DFT results

Q: What does r2SCAN give for Co5Pd2Ni5 in C2/m?
A: The mean density of states in a window of roughly ±0.4 eV centred on E_F is 0.872 states/eV per atom, the spin polarisation of the electronic states near the Fermi level is -69.20 % and the maximum local spin moment is 2.029 Bohr magnetons.

Task: estimate the r2SCAN+D3(BJ) result for triclinic C₁₈H₈B₂N₄O₄ in P1̄, No. 2 (at 1 GPa).
Answer: V/N 10 Å³/atom
As measured, C18H8B2N4O4 (P-1) at ambient pressure has a volume of 11.64 Å³/atom (173 K, diffraction).

Task: estimate the HSE06 result for monoclinic HfTi₂CrC₂N₂ in Cm, No. 8 (superlattice, 2/2 stacking).
Answer: maximum local spin moment 2.615 Bohr magnetons

Task: estimate the r2SCAN result for orthorhombic Nb₂CoLaN₄ in Cmcm, No. 63.
Answer: formation energy per atom -1.1 eV/atom

Task: estimate the r2SCAN result for tetragonal Ga₂AuSc₃ in P4/mmm, No. 123.
Answer: unscreened plasma frequency 3.43 eV, rms band velocity at the Fermi level 4.03 ×10⁵ m/s, ρ_0 × λ 18.4 ×10⁻¹⁶ Ω m², lowest plasma frequency ω_p 2.74 eV, plasma frequency along the direction where it is highest 3.73 eV and best-axis ρλ 15.5 ×10⁻¹⁶ Ω m²

Q: What does r2SCAN+rVV10 give for AlSb?
A: The √⟨u²⟩ per Cartesian component for Al at 298 K is 0.104 angstrom and the √⟨u²⟩ per Cartesian component for Sb at 298 K is 0.097 angstrom.

Task: estimate the r2SCAN+rVV10 result for a film of cubic InSb(110) on tetragonal Ba₂CaWO₆(112).
Answer: ideal work of separation (W_sep) 0.671 J m⁻², shortest nearest-neighbour distance across the interface 2.04 angstrom and interfacial dipole 1.29 eV

Task: estimate the r2SCAN+rVV10 result for triclinic SnAu₂BaSeS₃ in P1, No. 1.
Answer: elastic stiffness C11 49.8 GPa, elastic stiffness C12 25.5 GPa, elastic stiffness C13 29.5 GPa, elastic stiffness C22 46.3 GPa, elastic stiffness C23 28.1 GPa and elastic stiffness C33 56.1 GPa

Q: What does r2SCAN give for La3Ni4Ge2Si2 in Immm?
A: The shear modulus of elasticity is 39.7 GPa, the Young modulus is 106 GPa, the Poisson's ratio (μ) is 0.33, the mass density is 6.83 g/cm³, the bulk modulus B is 106 GPa and the universal elastic anisotropy (A_U) is 0.28.

Task: estimate the PBEsol result for B2 CoFe in Pm3̄m, No. 221.
Answer: current-weighted electron mean free path at 300 K 60 nm and current spin polarization (majority spin positive) 94 %

Task: estimate the r2SCAN result for orthorhombic GaIrCa in Pnma, No. 62.
Answer: unscreened plasma frequency 3.89 eV, rms band velocity at the Fermi level 5.15 ×10⁵ m/s, ρ_0 × λ 17.6 ×10⁻¹⁶ Ω m², lowest plasma frequency ω_p 3.20 eV, plasma frequency along the direction where it is highest 4.26 eV and best-axis ρλ 14.5 ×10⁻¹⁶ Ω m²

Q: What does r2SCAN give for a neutral Ga vacancy in langasite-type NbGa₃Ba₃Si₂O₁₄ (at the Ga-rich extreme)?
A: The ΔE_f without atomic relaxation is 10.99 eV and the change in net magnetisation is 1 Bohr magnetons.

Q: What does revTPSS give for tetragonal NbTi₂Si₂ in P4/mbm, No. 127 (remark: doubtful: it includes the strain energy of another functional's geometry)?
A: The formation energy per atom is -0.9 eV/atom.

Q: What does r2SCAN give for Zr5Au3B in P63/mcm?
A: The imaginary part of the interband dielectric function at 0.5 eV is 70, the imaginary part of the interband dielectric function at 0.75 eV is 41, the imaginary part of the interband dielectric function at 1 eV is 32, the imaginary part of the interband dielectric function at 1.25 eV is 29, the imaginary part of the interband dielectric function at 1.5 eV is 32 and the imaginary part of the interband dielectric function at 2 eV is 25.

Q: What does LAK give for TaCr2 in Fd-3m?
A: The mean density of states in a window of roughly ±0.2 eV centred on E_F is 0.773 states/eV per atom.

Q: What does HSE06 give for the complex formed by a N substitutional on O and a Zn substitutional on Al in corundum (Al₂O₃) (remark: N_O–Zn_Al(+4) may not be converged; N_O(+4) may not be converged)?
A: The complex binding energy (positive = bound) for Fermi level at the valence band maximum is 1.49 eV.

Q: What does r2SCAN give for tetragonal Pd₃Hf₂Sc in P4/mmm, No. 123?
A: The ⟨V_Bader⟩(Sc) is 11.4 Å³, the ⟨V_Bader⟩(Hf) is 14.0 Å³ and the ⟨V_Bader⟩(Pd) is 23.3 Å³.

Q: What does r2SCAN give for ZrMn6Ge6 in P6/mmm?
A: The lattice vibrational free energy at 50 K is 37 meV atom⁻¹, the lattice vibrational free energy at 100 K is 35 meV atom⁻¹, the lattice vibrational free energy at 200 K is 20 meV atom⁻¹, the lattice vibrational free energy at 298 K is -5 meV atom⁻¹, the lattice vibrational free energy at 600 K is -123 meV atom⁻¹ and the lattice vibrational free energy at 1000 K is -338 meV atom⁻¹.

Q: What does r2SCAN give for monoclinic NiCo₂B₂ in C2/m, No. 12?
A: The net magnetization is 0.0 μB per atom.

Task: estimate the r2SCAN with HSE06 band edges result for C on Sb's site in Ga8SbAs7 in F-43m (in the growth that favours it most).
Answer: formation energy (E_F = E_g/2) 1.07 eV

Q: What does r2SCAN give for rhombohedral Zr₃Li₂N₄ in R3̄m, No. 166?
A: The room-temperature resistivity is 88 uOhm cm.

Task: estimate the r2SCAN+rVV10 with HSE06 band edges result for a trigonal La₂O₃(0001)/hexagonal AlN(101̄0) junction, coincidence cell 2.
Answer: valence-band offset (La₂O₃ minus AlN) -0.502 eV and conduction-band offset (La₂O₃ minus AlN) -0.872 eV

Task: estimate the r2SCAN + spin-orbit coupling result for trigonal Nb₃TeCl₇ in P3̄m1, No. 164 (remark: The undoped crystal's own electrons and holes change the coefficient by 10 μV/K or more up to 10¹⁸ per cm³ at 600 K and up to 10²⁰ at 900 K, and the second set's often at heavier doping and lower temperature too. Those values, of which some even have their sign reversed, hang on the gap, and on giving electrons and holes the same relaxation time. r2SCAN usually makes a gap too narrow. HSE06 gives these bands a gap of 1.57 eV; The holes are so heavy that they may hop rather than move in bands, which the calculation assumes).
Answer: S_undoped(900 K) -157 μV/K

Q: What does MS1 give for trigonal BiKS₂ in P3̄m1, No. 164 (remark: doubtful: it includes the strain energy of another functional's geometry)?
A: The formation energy per atom is -0.8 eV/atom.

Q: What does HSE06 give for trigonal GaB₂As₃ in P3m1, No. 156?
A: The calculated energy band gap is 0.8 eV.

Task: estimate the r2SCAN + spin-orbit coupling result for tetragonal ZnCo₂CrC in P4/mmm, No. 123.
Answer: m_orb(Co) for M ∥ c 0.036 Bohr magnetons, m_orb(C) for M ∥ c -0.003 Bohr magnetons, local orbital moment on Co for spin quantisation along the a axis 0.057 Bohr magnetons and local orbital moment on C for spin quantisation along the a axis 0.001 Bohr magnetons

Task: estimate the r2SCAN+rVV10 result for tetragonal PtRb₅O₂Se in P4/mmm, No. 123.
Answer: V_zz(O) -8.40 ×10²¹ V/m², electric field gradient asymmetry η at the oxygen nucleus 0.09, magnitude of C_Q(O) 5.20 MHz, highest-frequency O NQR line 1.56 MHz, V_zz(Se) 0.177 ×10²¹ V/m² and electric field gradient asymmetry η at the selenium nucleus 0.26

Q: What does r2SCAN give for tetragonal NpRb₄O₅ in I4, No. 79?
A: The electron density-of-states effective mass is 26 m0, the effective density of states at the conduction band edge at 300 K is 3.4e+21 cm^-3, the ΔE to next CB (same spin) is 0.33 eV, the density of states effective mass of holes is 31 m0, the VB effective density of states at 300 K is 4.2e+21 cm^-3 and the ΔE to next VB (same spin) is 0.62 eV.

Q: What does r2SCAN+rVV10 give for non-crystalline Si₀.₅₄Zr₀.₂₅Al₀.₂₁O₀.₇₄N₀.₇₇ (remark: a learned potential made the glass; this method failed its lab check; its conductivities tend to be low)?
A: The Allen–Feldman thermal conductivity κ_AF at 300 K is 0.989 W/(m K) and the heat diffusivity at 300 K is 0.462 mm²/s.

Task: estimate the PBEsol result for monoclinic As₃N₅ in C2/c, No. 15.
Answer: isotropic aggregate V_S 3.331 km s⁻¹ and Θ_D (elastic) 443.9 K

Q: What does r2SCAN+rVV10 with HSE06 band edges give for an Al substitutional on Si in orthorhombic SmCsSiS₄ in P2₁2₁2₁, No. 19 (remark: 4f levels left out)?
A: The acceptor level (-1/0) above E_v is 0.96 eV and the acceptor level (-1/0) below E_c is 2.86 eV.

Task: estimate the LDA result for a Mn substitutional on Cr (site 2 of 4) in trigonal Nb₂Cr₂C₃Si in P3m1, No. 156 (25% Mn doping).
Answer: mean density of states in a window of roughly ±0.4 eV centred on E_F 0.722 states/eV per atom, spin polarisation of the electronic states near the Fermi level 19.42 %, total spin moment per cell 6.077 Bohr magnetons and maximum local spin moment 2.174 Bohr magnetons